Computed values

Experimentally, Ge2SeS (alloy, Pnma) has a band gap of 1.28 eV (optical absorption). hybrid DFT (HSE06) gives Ge2SeS (Pmc21) a theoretical bandgap of 1.55 eV.

DFT (LDA) gives TaNiCu₂ (Pmmn) a theoretical bandgap of 0.00 eV.

DFT (r2SCAN) predicts that SrAu11Zn (C2/m) has a theoretical bandgap of 0.00 eV.

DFT (PBEsol) gives Cs₂Li₂RhO₄ (Immm) (+3% biaxial strain in the (001) plane, other dimensions held) a theoretical bandgap of 0.00 eV.

hybrid DFT (HSE06) predicts that KGdAuSe3 (Cmcm) has a theoretical bandgap of 0.00 eV.

PBE0 predicts that BaCa₂SeO₆ (R-3) (+2% biaxial strain in the (0001) plane, other dimensions held) has a theoretical bandgap of 5.10 eV.

hybrid DFT (HSE06) predicts that DyHoO2Te (P21/m) (remark: 4f levels left out) has a theoretical bandgap of 2.64 eV.

hybrid DFT (HSE06) predicts that Ba₈Zr₃Ta₄O₂₄ (P-3m1) has a theoretical bandgap of 4.59 eV.

hybrid DFT (HSE06) gives Fr₃Pu₂Cl₈ (P-1) a theoretical bandgap of 0.58 eV.

hybrid DFT (HSE06) gives Tl₃Pb₂Br₈ (C2/m) a theoretical bandgap of 0.00 eV.

hybrid DFT (HSE06) gives LiBa₄CuC₂O₁₀ (I-42m) (+1.5% uniaxial strain along [100], other dimensions held) a theoretical bandgap of 2.75 eV.

DD-PBE0 gives Ba2UP2O10 (C2/m) (+1.5% biaxial strain in the (100) plane) a theoretical bandgap of 6.29 eV.

hybrid DFT (HSE06) predicts that Rb₃Ac(AsO₄)₂ (P-3m1) has a theoretical bandgap of 5.48 eV.

optB86b-vdW predicts that Ti₂Pt₂NiCuAl₂ (P-4m2) has a theoretical bandgap of 0.00 eV.

hybrid DFT (HSE06) predicts that ordered LiSn₀.₅Ge₀.₅S₂ (I-42m) has a theoretical bandgap of 2.27 eV.

DFT (r2SCAN) predicts that AlNpO₃ (R-3c) has a theoretical bandgap of 1.59 eV.

hybrid DFT (HSE06) predicts that B₂PAs (P-4m2) has a theoretical bandgap of 1.81 eV.

HSE12 gives an isolated sheet of InNbO₃ (R-3) (4 layers) a theoretical bandgap of 1.36 eV.

HLE17 gives TiNi₂Si₃ (R3m) (at 4.5 GPa) a theoretical bandgap of 0.00 eV.

hybrid DFT (HSE06) predicts that BeCdZn₂Se₄ (Pmm2) has a theoretical bandgap of 2.44 eV.

hybrid DFT (HSE06) gives HfZn₂Ge₂ (Cmcm) a theoretical bandgap of 0.00 eV.

DFT (r2SCAN) gives Mg₅Pd₂AuIn₂ (P4/mbm) a theoretical bandgap of 0.00 eV.

optB86b-vdW predicts that CaC2 (I4/mmm) has a theoretical bandgap of 1.24 eV.

DFT (PBEsol) gives Ti3Cu2 (I4/mmm) a theoretical bandgap of 0.00 eV.

hybrid DFT (HSE06) gives C₁₄H₉Cl₃N₂OS (P-1) a theoretical bandgap of 4.06 eV.

DFT (r2SCAN) predicts that Zr₅TiN₆ (P6₃/mcm) has a theoretical bandgap of 0.00 eV.

DFT (r2SCAN) predicts that MoRh₄ (I4/mmm) has a theoretical bandgap of 0.00 eV.

hybrid DFT (HSE06) predicts that the (100) surface of Ba2CdBi2 (Cmc21) (5.0 Å film) has a theoretical bandgap of 1.33 eV.

hybrid DFT (HSE06) gives GdNiBi (F-43m) a theoretical bandgap of 0.36 eV.

SOGGA11 predicts that ordered Ga₀.₅Al₀.₅Sb (Pmm2) has a theoretical bandgap of 0.55 eV.

In experiments on MgSc2Se4 (Fd-3m), the band gap is 2.3 eV (powder, optical absorption). DFT (PBEsol) predicts that MgSc₂Se₄ (magnesium scandium selenide) (I-42m) has a theoretical bandgap of 2.10 eV.

PBEsol+DMFT predicts that CoPdNi4 (Cmmm) (+2.25% biaxial strain in the (001) plane, other dimensions held) has a theoretical bandgap of 0.00 eV.